KRbIn2As2O (Cm) | DFT-r2SCAN | mean atomic volume: 26.9 Å^3/atom
CoSbSe₃ (Pnma, #62) | r2SCAN+rVV10 | mean atomic volume: 21.3 Å^3/atom
Mg₄InSn intermetallic (P4/mmm, #123) | DFT-r2SCAN | mean atomic volume: 25.9 Å^3/atom
strontium gold bismuth antimonide (Sr₄AuBi₂Sb₂) (C2/m, #12) | r2SCAN+rVV10 | mean atomic volume: 34.8 Å^3/atom
NaZr₃O₂N₂ (P6₃/mmc, #194) | DFT-r2SCAN | mean atomic volume: 12.2 Å^3/atom
thallium indium sulfide (TlInS) (Cmcm, #63), -2.4% biaxial strain parallel to (001) | PET-OMAD-S (machine-learned potential) | mean atomic volume: 25.5 Å^3/atom
yttrium gold germanide (YAuGe) (P6₃mc, #186) | B3LYP | mean atomic volume: 21.8 Å^3/atom [measured: volume 20.52 Å³/atom (diffraction)]
Nb₆Pt₃CuNi₂ intermetallic (C2/m, #12) | DFT-r2SCAN | mean atomic volume: 15.3 Å^3/atom
TbTmS2Br2 (Pmm2) | r2SCAN+rVV10 | mean atomic volume: 28.6 Å^3/atom
Ta5SeS (P4/nmm) | r2SCAN+D4 | mean atomic volume: 18.0 Å^3/atom
TaTiCo3Cu (R3m) | MACE-MPA-0 (machine-learned potential) | mean atomic volume: 12.8 Å^3/atom
lithium gallium molybdenum fluoride (Li₂GaMoF₈) (Cmmm, #65) | r2SCAN+U | mean atomic volume: 11.2 Å^3/atom
RbTaSBr₄ (C2, #5) | vdW-DF3-opt2 | mean atomic volume: 30.2 Å^3/atom
LuScS₂BrCl (Pmm2, #25) | SevenNet-l3i5+D3(BJ) (machine-learned potential) | mean atomic volume: 24.9 Å^3/atom
lithium silver lutetium telluride (Li₃AgLu₄Te₈) (P3̄m1, #164) | DFT-PBEsol | mean atomic volume: 26.4 Å^3/atom
Lu₂S₂Te (Immm, #71) | DFT-r2SCAN | mean atomic volume: 28.3 Å^3/atom